Calculated properties

Crystal & Symmetry & System & Functional & Remark & Result & measured \\
\hline
strontium zinc palladium oxide (Sr$_2$ZnPdO$_5$) & Cmc2$_1$ & N substitutional on O, site 4a: 0 0.27 0.03 & r²SCAN with HSE06 band edges & - & emission bandwidth at room temperature for hole capture by a center of charge -1 0.40 eV & - \\
rhombohedral trifluoride-structured AlF$_3$(11$\bar{2}$0) with a NiAl(110) overlayer & - & - & r²SCAN+rVV10 & - & interlayer distance at the interface 2.02 angstrom & - \\
intermetallic La$_5$Ag$_3$ & P4/mmm & - & r2SCAN & - & V/N 30.6 Å³/atom & - \\
cubic Y$_2$O$_3$ & Ia$\bar{3}$ & pair made of a H interstitial and a Ge substitutional on Y & HSE06 & some electrons of Ge_Y–H_i(-4) may be the host's own; some electrons of Ge_Y(-3) may be the host's own & binding energy for Fermi energy at the conduction band edge (positive means attraction) -0.70 eV & - \\
intermetallic Cu$_4$Au$_3$ & Immm & - & r2SCAN & - & average atomic basin volume of copper from Bader analysis 11.2 Å³; average atomic basin volume of gold from Bader analysis 18.0 Å³ & - \\
Ag$_3$AsO$_4$ & R3c & uniaxial strain ε = +1% along [11$\bar{2}$0] & HSE06 & - & V/N 14.9 Å³/atom & unstrained Ag3AsO4 (P-43n): volume 14.31 Å³/atom (diffraction) \\
intermetallic Re$_2$Co$_3$Al & Cmmm & nonmagnetic calculation & r2SCAN & - & calculated density 13.11 g/cc; cohesive energy (E$_{coh}$) 5.40 eV atom⁻¹; density of states at the Fermi level 0.654 per eV per atom & - \\
GaAlN2 & R-3m & at 9 GPa & r2SCAN & - & wavenumber of the lowest-lying optical phonon at the Brillouin zone centre (negative if imaginary) 145.0 cm⁻¹; average lattice thermal conductivity at room temperature 20.18 W m-1 K-1; phonon thermal conductivity κ$_{ph}$ in the plane normal to c at room temperature 23.09 W m-1 K-1; lattice thermal conductivity parallel to c (300 K) 14.35 W m-1 K-1; directionally averaged lattice thermal conductivity at room temperature without isotope scattering 20.38 W m-1 K-1 & - \\